| Element | First ionization energy (eV) |
|---|---|
| Cm | 5.99 |
| Bk | 6.20 |
| Cf | 6.28 |
| Es | 6.37 |